compound, symmetry, case, functional, volume [Å³/atom], lab value
Eu3Hf3Sb4, P-6m2, -, r2SCAN, 30.5, -
Eu5Cd2Sb5O, Cmcm, -, r2SCAN+rVV10, 27.8, "volume 29.04 Å³/atom (120 K, diffraction)"
GaLaN2, P3_121, -2.4% uniaxial strain along [0001], PBEsol, 14.8, -
Fe3Ge, Fm-3m, +2.4% uniaxial strain along [111], r2SCAN, 12.0, unstrained Fe3Ge (P63/mmc): volume 12.21 Å³/atom (diffraction)
AlFe4GaTi2, P4/mmm, -, r2SCAN, 12.4, -
YbIr6Si4, P-6m2, -, r2SCAN, 14.6, -
As4SiSr4, P-43n, -, r2SCAN+rVV10, 28.5, -
GaSnZn5, P4/mmm, -, r2SCAN+SOC, 17.7, -
Ba2MgS3, Immm, -, PET-OMAD-S (machine-learned potential), 26.9, -
CsH2I, Pmmn, -, r2SCAN+rVV10, 30.2, -
Nb3S2Se4, P3m1, -, r2SCAN+rVV10, 22.2, -
CoPPt, P4/nmm, -, r2SCAN, 12.5, -